Simulation summary

At the DFT-PBE level, Mn<sub>3</sub>Pb<sub>2</sub>O<sub>8</sub> in C2/m shows a magnetic moment per atom of 0.00 μB per atom.

According to DFT-r2SCAN, AgTi<sub>2</sub>Si in P4/mmm has a density of 6.23 g/cm^3, a formation energy ΔE<sub>cp</sub> relative to the most competing phases of 266 meV atom⁻¹, a cohesive energy (E<sub>coh</sub>) of 4.50 eV per atom and an electronic density of states at the Fermi level N(E<sub>F</sub>) of 0.82 per eV per atom.

According to DFT-HSE06, Cs4K2(O2)3 in Immm has a calculated lowest direct bandgap of 3.50 eV.

At the DFT-PBEsol level, α-magnesium hydride shows a polycrystalline shear modulus in the Voigt-Reuss-Hill approximation of 32.79 GPa, a polycrystalline Young's modulus (Hill) of 81.32 GPa, a C11 of 69.04 GPa, a C12 of 41.65 GPa, a C13 of 31.59 GPa and a C33 of 133.6 GPa.

At the PET-OMat-S (machine-learned potential) level, In<sub>3</sub>Lu in Pm-3m (remark: without LO-TO splitting) shows a maximum zone-center phonon frequency (no LO-TO splitting) of 131 cm^-1.

According to DFT-r2SCAN, CsCl-type RhLu has a density of 12.46 g/cm^3, a cohesive energy (E<sub>coh</sub>) of 5.90 eV per atom and an electronic density of states at the Fermi level N(E<sub>F</sub>) of 0.32 per eV per atom.

According to PBEsol, quasi-harmonic to first order, NbSiAs in P4/nmm has an average linear thermal expansion coefficient at 300 K (PBEsol) of 7.2 ×10⁻⁶ K⁻¹, a linear thermal expansivity α averaged from 300 K to 1000 K using the PBEsol functional of 8.0 ×10⁻⁶ K⁻¹ and a Grüneisen γ (PBEsol, 300 K) of 1.53.

At the DFT-PBEsol level, In<sub>2</sub>BP<sub>2</sub>As in I-4m2 shows a frequency of the lowest Γ-point optical mode (negative values denote imaginary frequencies) of 41.33 cm^-1.

According to DFT-HSE06, hexagonal BaTiS3 in P63/mmc has a calculated band-gap energy of 0.06 eV. When it is measured, the band gap is 0.27 eV (lowest infrared absorption edge).

According to DFT-r2SCAN, RuLaPO in P4/nmm has an average volume per atom of 17.4 Å^3/atom.

At the DFT-r2SCAN level, MnLaN<sub>2</sub> in Pmmn shows a saturation magnetisation μ_0M_s of 0.00 T and an E(lowest non-FM order) − E(FM) of -193 meV per magnetic atom.

According to DFT-r2SCAN, BaZnIn3 in I4mm has a ξ<sub>clean</sub> (r²SCAN) of 2882 nm, a clean-limit London penetration depth (r2SCAN) of 48 nm, an electron–phonon coupling constant times mean square phonon energy of 55.6 meV² and an ω<sub>log</sub> (r2SCAN) of 9.5 meV.

At the DFT-r2SCAN level, Heusler SnMnNi<sub>2</sub> shows a magnetic moment per atom of 1.11 μB per atom. In experiments on it, the saturation moment per atom is 1.012 μB (saturation magnetisation).

At the DFT-r2SCAN level, rubidium azide in C2/m shows a density of 2.80 g/cm^3, a formation energy ΔE<sub>cp</sub> relative to the most competing phases of 18 meV atom⁻¹ and a cohesive energy (E<sub>coh</sub>) of 3.94 eV per atom. Experiment gives RbN3 (I4/mcm) a density of 2.788 g/cm³ (293 K).

At the DFT-PBE level, half-Heusler BiNiSc shows a calculated band-gap energy of 0.17 eV.

According to r2SCAN+rVV10, Mn<sub>2</sub>LiRbP<sub>2</sub> in P4/nmm has a density of 3.67 g/cm^3, a formation energy ΔE<sub>cp</sub> relative to the most competing phases of 20 meV atom⁻¹ and a cohesive energy (E<sub>coh</sub>) of 3.43 eV per atom.